Simulation summary

ZnAl2O4 spinel in Fd-3m by PBEsol => static dielectric constant 8.8 [experiment: static permittivity = 8.5 (microwave dielectric measurement)]
AgMoO2(AsO4) in Pna21 by r²SCAN => density 5.04 g/cm³, energy above competing phases 0 meV/atom, cohesive energy 4.63 eV/atom
Rb2Hg3In in R-3m by r²SCAN => magnetic moment 0.00 μB/atom
O4PtTi in #74 by HSE06 => calculated least direct gap 3.35 eV, density 6.65 g/cm³, energy above competing phases 166 meV/atom
Cl6Li2Mn in #136 by PBE => volume 21.3 Å³/atom
Ir6PSc2 in #225 by r²SCAN => density 15.19 g/cm³, energy above competing phases 40 meV/atom, cohesive energy 6.77 eV/atom, states at Fermi level 0.42 per eV per atom
BaKMg3P3 in #129 by LAK => density 2.91 g/cm³, energy above competing phases 29 meV/atom
CrF6Nb in #2 by r2SCAN+U => largest atomic moment 3.13 μB, magnetisation 0.50 T, lead of parallel spins over the best other order 4 meV per magnetic atom